Calculated properties

We ran PET-OMat-S (machine-learned potential) on B2 VRu (space group Pm-3m) (started as P4/mmm) and found that its V/N is 14 Å3/atom. In experiments on it, the volume is 13.50 Å³/atom (diffraction).

When the orthorhombic Ca$_{2}$Pd$_{2}$Cu(100) surface (space group Immm) (6.4 Å thick film) is calculated with HSE06 (remark: doubtful: it includes the strain energy of another functional's geometry), the surface formation energy is 1.0 J m-2.

We ran r²SCAN with HSE06 band edges on Cu vacancy in Cu4SnP10 (space group R3m) (site 9b at 0.16 0.84 0.21, in the growth that favours it most) and found that its E$_{form}$ (E$_{F}$ at midgap) is 0.90 eV.

We ran r²SCAN with HSE06 band edges on magnesium at the lanthanum position in hexagonal La$_{3}$BeAlS$_{7}$ (space group P6$_{3}$) and found that its transition level ε(+/0) measured from the VBM is 0.65 eV, its transition level ε(+/0) measured down from the CBM is 2.36 eV, its transition level ε(0/-) measured from the VBM is 0.65 eV and its transition level ε(0/-) measured down from the CBM is 2.36 eV.

We ran r2SCAN on tetragonal Zr$_{2}$VSi$_{2}$ (space group P4/mbm) and found that its electronic density of states at the Fermi level N(E$_{F}$) is 0.55 per eV per atom.

When an Al$_{0.625}$Ga$_{0.375}$Sb/AlSb heterostructure (substrate: AlSb(001)) is calculated with HSE06 with spin–orbit coupling, the conduction band step from Al$_{0.625}$Ga$_{0.375}$Sb to AlSb is 0.0642 eV, the valence band step from AlSb to Al$_{0.625}$Ga$_{0.375}$Sb is 0.193 eV, the calculated bandgap of Al$_{0.625}$Ga$_{0.375}$Sb is 1.29 eV and the calculated bandgap of AlSb is 1.54 eV.

When Ni4SnSiO8 (space group F-43m) (at 8 GPa) is calculated with SevenNet-l3i5 (machine-learned potential), the min. optical phonon freq. at Γ (imag. as negative) is 126.8 1/cm.

When Ta2MoSi6 (space group C222) is calculated with r2SCAN, the average Bader volume of Ta is 13.6 Å³, the average Bader volume of Mo is 14.7 Å³ and the average Bader volume of Si is 14.1 Å³.

We ran r2SCAN on hexagonal Ti$_{3}$Pt$_{2}$Ga$_{3}$ (space group P-62m) and found that its energy width ΔE of the hyperbolic window is 0.00 eV and its average interband ε₂ between 800 and 2500 nm is 51.

We ran r2SCAN on triclinic SrAg(SO$_{4}$)$_{2}$ (space group P-1) and found that its vibrational free energy F$_{vib}$ at T = 50 K is 85 meV atom⁻¹, its vibrational free energy F$_{vib}$ at T = 100 K is 83 meV atom⁻¹, its vibrational free energy F$_{vib}$ at T = 200 K is 71 meV atom⁻¹, its vibrational free energy F$_{vib}$ at T = 298 K is 53 meV atom⁻¹, its vibrational free energy F$_{vib}$ at T = 600 K is -36 meV atom⁻¹ and its vibrational free energy F$_{vib}$ at T = 1000 K is -205 meV atom⁻¹.

When Sb on Sn's site in chalcopyrite ZnSnP2 (space group I-42d) is calculated with r²SCAN with HSE06 band edges, the PL FWHM (300 K, hole capture, initial charge 0) is 0.24 eV.

We ran PBEsol on monoclinic Co$_{2}$NiFe$_{3}$ (space group C2/m) and found that its ρ is 8.716 g/cm3, its mean nearest-neighbour distance is 2.417 angstrom, its lattice constant a is 7.287 angstrom, its unit-cell parameter b is 3.740 angstrom, its unit-cell edge length c is 4.870 angstrom and its interaxial angle β in the conventional cell is 98.91 °.

We ran r2SCAN on Hf2Nb3Ge4 (space group P21/c) and found that its Drude plasma frequency is 3.17 eV, its v$_{F}$,rms is 4.47 ×10⁵ m/s, its product of resistivity and mean free path is 22.8 ×10⁻¹⁶ Ω m², its minimum plasma frequency is 2.97 eV, its Drude plasma energy (maximum over directions) is 3.45 eV and its resistivity × MFP along the best axis is 20.0 ×10⁻¹⁶ Ω m².

We ran r2SCAN on LaIrPtGa2 (space group P4/nmm) and found that its calculated electronic band gap is 0.0 eV.

When Ga on Y's site in Y4Ga2O9 (space group P21/c) (site 4e at 0.27 0.1 0.8, in the growth that favours it most) is calculated with r²SCAN with HSE06 band edges (remark: further charges may be stable), the E$_{form}$ (E$_{F}$ at midgap) is 1.29 eV.

When the (001) surface of HfNb2Mo8 (space group C2/m) (6.9 Å film) is calculated with MACE-MPA-0 (machine-learned potential), the surface formation energy is 2.8 J m-2.